{"formula": "Mg5TeSe4", "sg": "I-4m2", "xc": "r²SCAN+rVV10", "volume [Å³/atom]": 27}
{"formula": "MgAg2Cd", "sg": "Fm-3m", "xc": "r²SCAN", "interband imaginary permittivity ε″ at 3 eV": 8.3, "interband imaginary permittivity ε″ at 5 eV": 2.3}
{"formula": "SrLaIr", "sg": "P3m1", "xc": "GGA-PBEsol", "remark": "without LO-TO splitting", "maximum zone-center phonon frequency (no LO-TO splitting) [cm-1]": 144}
{"formula": "ZrCoSi", "sg": "Pnma", "case": "neutral vacant Si site, in the silicon-rich limit", "xc": "r²SCAN", "formation enthalpy [eV]": 4.1}
{"formula": "Ta4NiAs", "sg": "I422", "xc": "r²SCAN", "average QTAIM charge of Ta [e]": 0.67, "average QTAIM charge of Ni [e]": -1.21, "average QTAIM charge of As [e]": -1.48}
{"formula": "Sr2AcTaN4", "sg": "Pmn2_1", "xc": "r²SCAN shifted to the HSE06 gap", "index of refraction along a at a wavelength of 589 nm": 2.45, "refractive index nb at 589 nm": 2.40, "refractive index for 589 nm light polarised parallel to the c-axis": 2.39}
{"formula": "Cu3Au2Zn2", "sg": "C2/m", "xc": "r²SCAN", "absorptive part ε2 of the interband dielectric function averaged from 800 to 2500 nm": 38}
{"formula": "film of NiAl (110) [Pm-3m] on YSi2 (001) [I4_1/amd]", "xc": "r²SCAN+rVV10", "ideal work of separation (W_sep) [J m-2]": 2.50, "shortest interatomic distance across the interface [Å]": 2.28, "work function difference (NiAl minus YSi2) [eV]": 0.35}
{"formula": "Ba2H2BrCl3", "sg": "Pm", "xc": "PET-OMat-S (machine-learned potential)", "transverse acoustic velocity vT in polycrystalline form [km/s]": 1.610, "Debye temperature from elastic constants [K]": 179.8}
{"formula": "Zr2FeRh", "sg": "P4/mmm", "xc": "LAK", "net spin moment [μB/atom]": 0.2}
{"formula": "RuPdAl2", "sg": "P4/mmm", "xc": "r²SCAN", "nearest-neighbour bond length d(Pd–Al) [Å]": 2.60, "nearest-neighbour bond length d(Ru–Al) [Å]": 2.60}
{"formula": "SrFe2As2", "sg": "I4/mmm", "xc": "HSE", "electron band mass [m_e]": 0.26}
{"formula": "Bi2Se3 (0001) [R-3m] on InS (010) [Pnnm], fit 2", "xc": "r²SCAN+rVV10 with HSE06 band edges", "valence band offset of Bi2Se3 with respect to InS [eV]": 0.963, "conduction band offset of Bi2Se3 with respect to InS [eV]": -0.703}
{"formula": "CuS2", "sg": "Pnnm", "xc": "r²SCAN", "stiffness matrix element C44 [GPa]": 38.1, "stiffness matrix element C55 [GPa]": 23.1, "stiffness matrix element C66 [GPa]": 58.6}
{"formula": "LiAuGa2", "sg": "Fm-3m", "xc": "r²SCAN", "volume [Å³/atom]": 16}
{"formula": "perovskite PrGaO3", "measured": "static permittivity 24 (low-frequency dielectric measurement)", "xc": "r²SCANh", "static dielectric constant ε0": 21}
{"formula": "I8BrCl3", "sg": "P1", "case": "ε_biax = -2.25% in the (100) plane, all other strains zero", "xc": "HSE06+D3(BJ)", "lowest optical-branch frequency at the BZ center (negative for an imaginary mode) [cm-1]": 15.78}
{"formula": "hcp Al", "case": "applied [1-100]–[0001] shear of +2.4%", "xc": "GGA-PBEsol", "lowest optical-branch frequency at the BZ center (negative for an imaginary mode) [cm-1]": 143.8}
{"formula": "epsilon-Fe3N", "xc": "PBEsol+DMFT", "maximum dynamically screened moment of a d shell in the paramagnetic state [μ_B]": 1.535, "highest instantaneous on-site magnetic moment of the d electrons [μ_B]": 2.282, "quasiparticle mass enhancement 1/Z": 3.506}
{"formula": "Gd3Si2S8Br", "sg": "C2/c", "measured": "volume 22.13 Å³/atom (diffraction)", "xc": "r²SCAN", "volume [Å³/atom]": 23}
{"formula": "Sr2Ni3IrAs4", "sg": "P-4m2", "xc": "r²SCAN", "EFG tensor eigenvalue Vzz for Sr [×10²¹ V/m²]": 0.94, "ηQ(Sr)": 0.08, "magnitude of the Sr quadrupole coupling constant [MHz]": 6.90, "Sr NQR frequency ν_NQR (highest line) [MHz]": 1.15}
{"formula": "CaPdZn11", "sg": "P-1", "case": "Cu-on-Zn substitution (next to 1 Ca, 1 Pd and 12 Zn), sublattice concentration 1/22", "xc": "r²SCAN+D3(BJ)-ATM+SOC", "density of states within about 0.4 eV of the Fermi energy [states/eV per atom]": 0.319}
{"formula": "Al2GeO4(OH)2", "sg": "C2/c", "xc": "r²SCAN", "rms displacement of Al along the a axis at 298 K [Å]": 0.065, "b-axis RMS displacement of Al at 298 K [Å]": 0.061, "root-mean-square displacement of aluminum along the c axis at 298 K [Å]": 0.063, "rms displacement of Ge along the a axis at 298 K [Å]": 0.055, "b-axis RMS displacement of Ge at 298 K [Å]": 0.056, "root-mean-square displacement of germanium along the c axis at 298 K [Å]": 0.056}
{"formula": "Rh2HfSi", "sg": "Cmcm", "xc": "r²SCAN", "net spin moment [μB/atom]": 0.0}